Calculated properties

We ran r²SCAN+rVV10 on monoclinic BaBr6MgRb2 (space group P21/c, #14) and found that its cell volume per atom is 35.3 Å³/atom.

When orthorhombic Cl3Cs2F2Zn (space group Amm2, #38) is calculated with DFT (LDA) (remark: doubtful: it relaxed to a cell whose proportions differ from the given one's by over 8%), the cell volume per atom is 23.5 Å³/atom.

We ran DFT (LDA) on trigonal Bi2GeSb2Te7 (space group P-3m1, #164) (-0.75% uniaxial strain along [11-20]) and found that its cell volume per atom is 31.0 Å³/atom.

When triclinic GaSe2 (space group P1, #1) is calculated with DFT-r2SCAN, the cell volume per atom is 26.1 Å³/atom.

We ran r²SCANh on monoclinic O17V2W4 (space group C2/m, #12) and found that its cell volume per atom is 13.8 Å³/atom.

We ran DFT-PBEsol on orthorhombic Fe5PdPt4 (space group Pmmm, #47) and found that its cell volume per atom is 13.4 Å³/atom.

We ran vdW-DF on tetragonal Ca2F2Li2SeTe (space group P4mm, #99) and found that its cell volume per atom is 19.8 Å³/atom.

We ran DFT-r2SCAN on bazirite (barium zirconium silicate) and found that its cell volume per atom is 14.3 Å³/atom.

We ran mBEEF on SrAu2P2 (space group I4/mmm) and found that its cell volume per atom is 19.8 Å³/atom.

When monoclinic B16FeMn3 (space group P2/m, #10) is calculated with DFT-r2SCAN, the cell volume per atom is 7.2 Å³/atom.

When Zr6MnFe5 (space group Immm) is calculated with DFT-r2SCAN, the cell volume per atom is 17.1 Å³/atom.

Experimentally, unstrained C13H10N4O5 (C2) has a volume of 9.89 Å³/atom (120 K, diffraction). When monoclinic C13H10N4O5 (space group C2, #5) (-3% biaxial strain in the (010) plane) is calculated with HSE06+D3, the cell volume per atom is 9.5 Å³/atom.

When tetragonal AuIrSc4 (space group P4/mmm, #123) is calculated with PET-OMat-S (machine-learned potential), the cell volume per atom is 20.8 Å³/atom.

We ran DFT-PBEsol on tetragonal B6Ba4Be2Cl3NaO18Ti2 (space group P42nm, #102) and found that its cell volume per atom is 14.2 Å³/atom.

Experiment gives BaDy2Te4 (Pnma) a volume of 35.06 Å³/atom (diffraction). When orthorhombic BaDy2Te4 (space group Pnma, #62) is calculated with r²SCAN+rVV10, the cell volume per atom is 35.1 Å³/atom.

When hexagonal CGaHfNb (space group P-6m2, #187) is calculated with DFT-HSE06, the cell volume per atom is 15.2 Å³/atom.

We ran DFT-r2SCAN on hexagonal La3Li3PbSn2 (space group P-62m, #189) and found that its cell volume per atom is 27.8 Å³/atom.

We ran DFT-r2SCAN on monoclinic Al2InP3 (space group C2/m, #12) and found that its cell volume per atom is 22.5 Å³/atom.

We ran DFT-PBEsol on cubic Mg2NSc6 (space group Fm-3m, #225) and found that its cell volume per atom is 20.6 Å³/atom.

When NbNiP2 (Pnma) is measured, the volume is 13.78 Å³/atom (diffraction). We ran vdW-DF2 on hexagonal NbNiP2 (space group P63/mmc, #194) and found that its cell volume per atom is 15.4 Å³/atom.

We ran DFT-r2SCAN on Ag3Sn4 (space group C2/m) and found that its cell volume per atom is 23.4 Å³/atom.

When Hf2Ag3B3 (space group Cmcm) is calculated with DFT-r2SCAN, the cell volume per atom is 13.4 Å³/atom.

We ran optB88-vdW on tetragonal LuP2Ti2Zr (space group I4mm, #107) (+1.5% biaxial strain in the (001) plane) and found that its cell volume per atom is 17.5 Å³/atom.

We ran DFT-r2SCAN on tetragonal Bi3Ga4Sb (space group I-42m, #121) and found that its cell volume per atom is 31.2 Å³/atom.